First-principles data

[r2SCAN] Ga1 Zn3 [Pm-3m] (remark: elastically unstable): mass per unit volume = 7.33 g/cm³
[r2SCAN+rVV10] a-HfZrMgSrON (16.7 at.% Hf, 12.4 at.% Zr, 4.4 at.% Mg, 2.9 at.% Sr, 59.8 at.% O and 3.8 at.% N) (remark: a learned potential made the glass): dens. = 7.18 g/cm³
[r2SCAN+rVV10] Ca1 Li1 Pt1 Sb1 [F-43m]: mass per unit volume = 8.03 g/cm³, decomposition energy (negative if stable) = 139 meV per atom, E_coh = 4.03 eV atom⁻¹, DOS at the Fermi level = 0.02 per eV per atom
[r2SCAN+rVV10] a-Se-Si-Ge (10 at.% Si and 7 at.% Ge, balance Se) (remark: a learned potential made the glass): mass density ρm = 3.967 g/cm³, E-modulus = 12.022 GPa, mean number of nearest neighbours = 2.343, mean bond length = 2.342 angstrom, energy of formation = -0.125 eV atom⁻¹
[r2SCAN] amorphous Co77B12Fe11 (remark: a learned potential made the glass): dens. = 8.45 g/cm³
[a learned potential] amorphous silicon aluminum yttrium oxide (Al/(Si+Al+Y) = 0.31, Y/(Si+Al+Y) = 0.07): ρ_mass = 2.542 g/cm³, total atomic number density = 70.547 atoms/nm³, average cation coordination number = 4.236
[r2SCAN+D3(BJ)] HfCl4 (hafnium tetrachloride) [P2/c]: mass per unit volume = 3.964 g/cm³, mean nearest-neighbour distance = 2.368 angstrom, a = 6.286 angstrom, cell parameter along the b axis = 7.318 angstrom, lattice constant c = 6.168 angstrom, β angle of the conventional unit cell = 109.0 deg [observed: density = 3.9 g/cm³, a = 6.327, b = 7.377, c = 6.2 Å (diffraction, on the paper's own axes)]
[r2SCAN] TaBO4 [I41/amd]: mass per unit volume = 8.00 g/cm³, decomposition energy (negative if stable) = -68 meV per atom, E_coh = 7.18 eV atom⁻¹ [observed: density = 7.86 g/cm³ (behierite)]
[r2SCAN] Ag2 Mg1 Se4 [I4_1/a]: mass per unit volume = 5.869 g/cm³, mean nearest-neighbour distance = 2.541 angstrom, a = 7.083 angstrom, average bond length from Mg to its 8 closest atoms = 2.912 angstrom
[r2SCAN+rVV10] Al31 Bi16 Mn1 P16 [C2]: mass per unit volume = 4.83 g/cm³, decomposition energy (negative if stable) = 95 meV per atom, E_coh = 3.68 eV atom⁻¹
[r2SCAN+rVV10] amorphous Ta69Al26Ga5 oxide (remark: a learned potential made the glass): dens. = 6.59 g/cm³
[r2SCAN+D3(BJ)] Br2 I1 Nb1 O1 [C2]: mass per unit volume = 4.636 g/cm³, mean nearest-neighbour distance = 2.279 angstrom, a = 14.19 angstrom, cell parameter along the b axis = 3.896 angstrom, lattice constant c = 12.13 angstrom, β angle of the conventional unit cell = 122.3 deg